DFT results

r2SCAN+rVV10 with HSE06 band edges run on P-1 HfZrO4(001) [baddeleyite (001)] on P42/nmc HfO2(001) finished: barrier height for holes going from HfZrO4 to HfO2 = 0.33 eV, barrier height for electrons going from HfO2 to HfZrO4 = -0.61 eV
PET-MAD-S 1.6 (machine-learned potential) run on ScAgGa (space group P-6m2), uniaxial strain ε = -0.75% along [1-100] (remark: without LO-TO splitting) finished: maximum zone-center phonon frequency (no LO-TO splitting) = 209 cm⁻¹
MACE-MPA-0 (machine-learned potential) run on La5YAu4Ag2 (space group I4mm) finished: elastic tensor component C44 = 18.28 GPa, ν_VRH = 0.361, polycrystalline longitudinal sound velocity = 3.010 km/s, transverse wave speed cT in a polycrystalline solid = 1.405 km/s, Debye temperature derived from elastic moduli = 157.3 K
r2SCAN+rVV10 run on V2SSe2Te (space group P3m1) finished: atomic volume = 21.2 Å³ per atom
TM run on Ca3MgTe4 (space group Pm-3m) finished: electron effective mass = 0.15 m_e
PET-OMat-S (machine-learned potential) run on SrTa2O6 (strontium metatantalate) (space group P4/mmm) finished: atomic volume = 14.0 Å³ per atom; vs experimental value: SrTa2O6 (Pnma): volume 13.12 Å³/atom (diffraction)
HSE run on SrCuTaS4 (space group P2_1/m) finished: clamped-ion dielectric permittivity ε(∞) = 4.93, refractive index (RI) = 2.22, Δn = 0.334, below-gap reflectance = 0.144, clamped-ion polarisability = 23.1 Å³ per formula unit
r2SCAN+rVV10 run on cubic antiperovskite Sr3PbO finished: ε1 at 633 nm = 8.5, Im(ε) at 633 nm = 9.0
HSE run on TiNbMoCu (space group F-43m) finished: calculated Eg = 0.00 eV
SevenNet-0 (machine-learned potential) run on Li2Lu2Pd2SiGe (space group R3m), periodic 1/1 multilayer finished: bulk modulus B0 = 88 GPa
r²SCAN run on Ba2Ag2WTe5 (space group P-1) finished: formation enthalpy = -0.84 eV atom⁻¹
r²SCAN run on Mn2ScO4 (space group Imma) finished: largest site-resolved magnetic moment = 3.90 μ_B, magnetization = 0.00 T, energetic preference for ferromagnetism over the lowest-lying alternative ordering = -54 meV per magnetic atom
HSE06 + spin-orbit coupling run on Sr3In2P4 (space group Pnnm), holes finished: Seebeck coefficient α for a doping density of 1e+18/cm³ at room temperature = 460 uV/K, Seebeck coefficient α for a doping density of 1e+19/cm³ at room temperature = 271 uV/K, Seebeck coefficient α for a doping density of 1e+20/cm³ at room temperature = 116 uV/K, Seebeck coefficient α for a doping density of 1e+21/cm³ at room temperature = 42 uV/K
r2SCAN+rVV10 with HSE06 band edges run on NbS3 (niobium trisulphide) (space group P2_1/c), substitutional fluorine on the sulfur site, Wyck. 4e, frac. coords 0.13 0.07 0.92, defect's lowest-energy growth limit (remark: further charges may be stable) finished: defect formation energy with EF halfway between the VBM and CBM = 0.99 eV
r2SCAN+U and HSE06 run on FeTaMoO6 (space group P4_2nm) finished: frequency of the strongest IR mode = 504 cm⁻¹, integrated IR intensity (strongest peak) = 5010 km/mol, combined IR intensity of all vibrational modes = 16012 km/mol, largest ωLO among the polar modes = 851 cm⁻¹
B3LYP run on NbAu2 (space group P6/mmm) finished: unit-cell edge length a = 4.751 Å, cell length c = 2.759 Å; vs experimental value: a = 4.61, c = 2.72 Å (diffraction)